First-principles data

Q: What does DFT (r2SCAN) give for HoCoC₂ (holmium cobalt carbide) [Amm2, no. 38]?
A: The unscreened plasma energy of the conduction electrons is 2.29 eV, the minimum unscreened ħω_p over polarizations is 2.06 eV, the position of the lowest plasmon resonance is 17.76 eV, the total solar absorptance of an opaque surface is 56 %, the daylight transmittance of a 10 nm film is 39 % and the hyperbolic bandwidth is 0.39 eV.

Task: estimate the DFT (r2SCAN) result for Mg4NiRh [I422].
Answer: unscreened plasma energy of the conduction electrons 5.66 eV, minimum unscreened ħω_p over polarizations 4.50 eV, position of the lowest plasmon resonance 9.37 eV, −ε_1/ε_2 at 633 nm 0.33, total solar absorptance of an opaque surface 37 % and daylight transmittance of a 10 nm film 33 %

Q: What does DFT (r2SCAN) give for ZrCo₃Si₂ (zirconium cobalt silicide) [P6/mmm, no. 191]?
A: The unscreened plasma energy of the conduction electrons is 4.71 eV, the minimum unscreened ħω_p over polarizations is 2.88 eV, the position of the lowest plasmon resonance is 9.62 eV, the total solar absorptance of an opaque surface is 43 %, the daylight transmittance of a 10 nm film is 24 % and the hyperbolic bandwidth is 0.21 eV.

Q: What does DFT (r2SCAN) give for Pt₆Zn₅Si (platinum zinc silicide) [Immm, no. 71]?
A: The unscreened plasma energy of the conduction electrons is 6.45 eV, the minimum unscreened ħω_p over polarizations is 5.35 eV, the position of the lowest plasmon resonance is 17.94 eV, the −ε_1/ε_2 at 633 nm is 0.46, the total solar absorptance of an opaque surface is 37 % and the daylight transmittance of a 10 nm film is 36 %.

Q: What does DFT (r2SCAN) give for Mg₂ZnAl₃ intermetallic [R-3m, no. 166]?
A: The unscreened plasma energy of the conduction electrons is 8.56 eV, the minimum unscreened ħω_p over polarizations is 7.68 eV, the position of the lowest plasmon resonance is 13.60 eV, the −ε_1/ε_2 at 633 nm is 1.1, the total solar absorptance of an opaque surface is 16 % and the daylight transmittance of a 10 nm film is 12 %.

Q: What does DFT (r2SCAN) give for Yb2Pd3Ga9 [C2/c]?
A: The unscreened plasma energy of the conduction electrons is 2.83 eV, the minimum unscreened ħω_p over polarizations is 2.64 eV, the position of the lowest plasmon resonance is 14.59 eV, the total solar absorptance of an opaque surface is 38 %, the daylight transmittance of a 10 nm film is 12 % and the hyperbolic bandwidth is 0.00 eV.

Q: What does DFT (r2SCAN) give for MoAl₅ intermetallic [R-3c, no. 167]?
A: The unscreened plasma energy of the conduction electrons is 3.97 eV, the minimum unscreened ħω_p over polarizations is 3.87 eV, the position of the lowest plasmon resonance is 18.12 eV, the total solar absorptance of an opaque surface is 46 %, the daylight transmittance of a 10 nm film is 17 % and the hyperbolic bandwidth is 0.00 eV.

Task: estimate the DFT (r2SCAN) result for Pt [Im-3m].
Answer: unscreened plasma energy of the conduction electrons 9.65 eV, position of the lowest plasmon resonance 23.08 eV, −ε_1/ε_2 at 633 nm 1.7, total solar absorptance of an opaque surface 18 %, daylight transmittance of a 10 nm film 22 % and interband ε_2 averaged over 800–2500 nm 37
Experimentally, Pt (Fm-3m) has a plasma energy of 5.15 eV (Drude fit by eye to infrared optical constants).

Q: What does DFT (r2SCAN) give for Pd2CuAl [I4/mmm]?
A: The unscreened plasma energy of the conduction electrons is 7.11 eV, the minimum unscreened ħω_p over polarizations is 6.07 eV, the position of the lowest plasmon resonance is 16.94 eV, the −ε_1/ε_2 at 633 nm is 0.47, the total solar absorptance of an opaque surface is 33 % and the daylight transmittance of a 10 nm film is 32 %.

Q: What does DFT (r2SCAN) give for Pd8P2S [C2/m]?
A: The unscreened plasma energy of the conduction electrons is 3.61 eV, the minimum unscreened ħω_p over polarizations is 2.69 eV, the position of the lowest plasmon resonance is 17.42 eV, the −ε_1/ε_2 at 633 nm is 0.10, the total solar absorptance of an opaque surface is 43 % and the daylight transmittance of a 10 nm film is 31 %.

Q: What does DFT (r2SCAN) give for TiTaW4 [Cmmm]?
A: The unscreened plasma energy of the conduction electrons is 5.91 eV, the minimum unscreened ħω_p over polarizations is 4.57 eV, the position of the lowest plasmon resonance is 15.33 eV, the total solar absorptance of an opaque surface is 38 %, the daylight transmittance of a 10 nm film is 19 % and the hyperbolic bandwidth is 0.00 eV.

Q: What does DFT (r2SCAN) give for Cr₂MnAl intermetallic [P4mm, no. 99]?
A: The unscreened plasma energy of the conduction electrons is 3.48 eV, the minimum unscreened ħω_p over polarizations is 2.23 eV, the position of the lowest plasmon resonance is 17.11 eV, the total solar absorptance of an opaque surface is 50 %, the daylight transmittance of a 10 nm film is 23 % and the hyperbolic bandwidth is 0.00 eV.

Q: What does DFT (r2SCAN) give for PdAg₄ intermetallic [C2/m, no. 12]?
A: The unscreened plasma energy of the conduction electrons is 7.85 eV, the minimum unscreened ħω_p over polarizations is 7.78 eV, the −ε_1/ε_2 at 633 nm is 1.0, the total solar absorptance of an opaque surface is 24 %, the daylight transmittance of a 10 nm film is 41 % and the hyperbolic bandwidth is 0.00 eV.

Task: estimate the DFT (r2SCAN) result for Ta₅W₄Cu intermetallic [P4/mmm, no. 123].
Answer: unscreened plasma energy of the conduction electrons 5.04 eV, minimum unscreened ħω_p over polarizations 3.83 eV, position of the lowest plasmon resonance 23.19 eV, −ε_1/ε_2 at 633 nm 0.09, total solar absorptance of an opaque surface 37 % and daylight transmittance of a 10 nm film 24 %

Task: estimate the DFT (r2SCAN) result for TaHfCAs [P6₃mc, no. 186].
Answer: unscreened plasma energy of the conduction electrons 2.92 eV, minimum unscreened ħω_p over polarizations 2.71 eV, position of the lowest plasmon resonance 21.22 eV, −ε_1/ε_2 at 633 nm 0.02, total solar absorptance of an opaque surface 46 % and daylight transmittance of a 10 nm film 29 %

Task: estimate the DFT (r2SCAN) result for Ag3Au2Sn [Fddd].
Answer: unscreened plasma energy of the conduction electrons 6.34 eV, minimum unscreened ħω_p over polarizations 5.89 eV, −ε_1/ε_2 at 633 nm 1.1, total solar absorptance of an opaque surface 23 %, daylight transmittance of a 10 nm film 29 % and hyperbolic bandwidth 0.00 eV

Task: estimate the DFT (r2SCAN) result for YbFe4Ge2 [P42/mnm].
Answer: unscreened plasma energy of the conduction electrons 3.55 eV, minimum unscreened ħω_p over polarizations 3.24 eV, −ε_1/ε_2 at 633 nm 0.19, total solar absorptance of an opaque surface 41 %, daylight transmittance of a 10 nm film 32 % and interband ε_2 averaged over 800–2500 nm 40

Task: estimate the DFT (r2SCAN) result for Ca₃In₄Sn intermetallic [Cmcm, no. 63].
Answer: unscreened plasma energy of the conduction electrons 2.36 eV, minimum unscreened ħω_p over polarizations 1.91 eV, position of the lowest plasmon resonance 11.62 eV, total solar absorptance of an opaque surface 43 %, daylight transmittance of a 10 nm film 16 % and hyperbolic bandwidth 0.00 eV

Q: What does DFT (r2SCAN) give for MgRhCu₄ intermetallic [F-43m, no. 216]?
A: The unscreened plasma energy of the conduction electrons is 4.55 eV, the position of the lowest plasmon resonance is 7.19 eV, the −ε_1/ε_2 at 633 nm is 0.34, the total solar absorptance of an opaque surface is 33 %, the daylight transmittance of a 10 nm film is 17 % and the interband ε_2 averaged over 800–2500 nm is 45.

Q: What does DFT (r2SCAN) give for Ba3Au3Zn8 [C2/m]?
A: The unscreened plasma energy of the conduction electrons is 3.60 eV, the minimum unscreened ħω_p over polarizations is 2.24 eV, the position of the lowest plasmon resonance is 9.33 eV, the −ε_1/ε_2 at 633 nm is 0.65, the total solar absorptance of an opaque surface is 34 % and the daylight transmittance of a 10 nm film is 31 %.

Q: What does DFT (r2SCAN) give for Ac2AgO4 [I4/mmm]?
A: The unscreened plasma energy of the conduction electrons is 3.21 eV, the minimum unscreened ħω_p over polarizations is 0.07 eV, the position of the lowest plasmon resonance is 1.83 eV, the interband absorption onset energy is 3.27 eV, the width of the transparent region above the plasmon frequency is 1.44 eV and the total solar absorptance of an opaque surface is 68 %.

Q: What does DFT (r2SCAN) give for PuOs₂Si₂ (plutonium osmium silicide) [I4/mmm, no. 139]?
A: The unscreened plasma energy of the conduction electrons is 3.46 eV, the minimum unscreened ħω_p over polarizations is 3.40 eV, the position of the lowest plasmon resonance is 18.25 eV, the total solar absorptance of an opaque surface is 49 %, the daylight transmittance of a 10 nm film is 34 % and the hyperbolic bandwidth is 0.00 eV.

Q: What does DFT (r2SCAN) give for FrZn₃F₉ (francium zinc fluoride) [P6/mmm, no. 191]?
A: The unscreened plasma energy of the conduction electrons is 2.63 eV, the minimum unscreened ħω_p over polarizations is 2.39 eV, the position of the lowest plasmon resonance is 2.52 eV, the width of the transparent region above the plasmon frequency is 6.39 eV, the −ε_1/ε_2 at 633 nm is 0.84 and the total solar absorptance of an opaque surface is 51 %.

Task: estimate the DFT (r2SCAN) result for YRh₆Sb₄ (yttrium rhodium antimonide) [P-6m2, no. 187].
Answer: unscreened plasma energy of the conduction electrons 2.54 eV, minimum unscreened ħω_p over polarizations 2.43 eV, position of the lowest plasmon resonance 18.84 eV, total solar absorptance of an opaque surface 49 %, daylight transmittance of a 10 nm film 22 % and hyperbolic bandwidth 0.00 eV

Q: What does DFT (r2SCAN) give for HfNb₃Ga₂C₂ (hafnium niobium gallium carbide) [P3m1, no. 156]?
A: The unscreened plasma energy of the conduction electrons is 3.53 eV, the minimum unscreened ħω_p over polarizations is 2.69 eV, the position of the lowest plasmon resonance is 19.22 eV, the total solar absorptance of an opaque surface is 47 %, the daylight transmittance of a 10 nm film is 24 % and the hyperbolic bandwidth is 0.00 eV.

Task: estimate the r2SCAN+rVV10 result for NbW₃S₈ (niobium tungsten sulfide) [Pmm2, no. 25].
Answer: unscreened plasma energy of the conduction electrons 1.72 eV, minimum unscreened ħω_p over polarizations 1.02 eV, position of the lowest plasmon resonance 22.50 eV, interband absorption onset energy 0.36 eV, total solar absorptance of an opaque surface 69 % and daylight transmittance of a 10 nm film 53 %

Q: What does r2SCAN+rVV10 give for La₄AsSe₃ [Cmmm, no. 65]?
A: The unscreened plasma energy of the conduction electrons is 4.46 eV, the minimum unscreened ħω_p over polarizations is 4.31 eV, the position of the lowest plasmon resonance is 1.79 eV, the width of the transparent region above the plasmon frequency is 0.00 eV, the total solar absorptance of an opaque surface is 52 % and the daylight transmittance of a 10 nm film is 74 %.

Task: estimate the DFT (r2SCAN) result for Mg₂Pd₂In intermetallic [Fdd2, no. 43].
Answer: unscreened plasma energy of the conduction electrons 4.66 eV, minimum unscreened ħω_p over polarizations 3.98 eV, position of the lowest plasmon resonance 11.18 eV, −ε_1/ε_2 at 633 nm 0.73, total solar absorptance of an opaque surface 31 % and daylight transmittance of a 10 nm film 25 %

Q: What does DFT (r2SCAN) give for Sc₃Rh₄Al intermetallic [R-3m, no. 166]?
A: The unscreened plasma energy of the conduction electrons is 2.66 eV, the minimum unscreened ħω_p over polarizations is 2.61 eV, the position of the lowest plasmon resonance is 12.80 eV, the −ε_1/ε_2 at 633 nm is 0.31, the total solar absorptance of an opaque surface is 42 % and the daylight transmittance of a 10 nm film is 40 %.

Q: What does r2SCAN+rVV10 give for SrSbF [P2₁/m, no. 11]?
A: The unscreened plasma energy of the conduction electrons is 3.21 eV, the minimum unscreened ħω_p over polarizations is 0.53 eV, the position of the lowest plasmon resonance is 7.30 eV, the −ε_1/ε_2 at 633 nm is 1.7 and the total solar absorptance of an opaque surface is 45 %.

Task: estimate the DFT (r2SCAN) result for IrCuZnGa intermetallic [F-43m, no. 216].
Answer: unscreened plasma energy of the conduction electrons 7.57 eV, position of the lowest plasmon resonance 14.64 eV, −ε_1/ε_2 at 633 nm 0.85, total solar absorptance of an opaque surface 30 %, daylight transmittance of a 10 nm film 42 % and interband ε_2 averaged over 800–2500 nm 25

Task: estimate the DFT (r2SCAN) result for Sr2PdGe2 [C2/m].
Answer: unscreened plasma energy of the conduction electrons 2.73 eV, minimum unscreened ħω_p over polarizations 1.17 eV, position of the lowest plasmon resonance 12.36 eV, total solar absorptance of an opaque surface 53 %, daylight transmittance of a 10 nm film 36 % and hyperbolic bandwidth 0.41 eV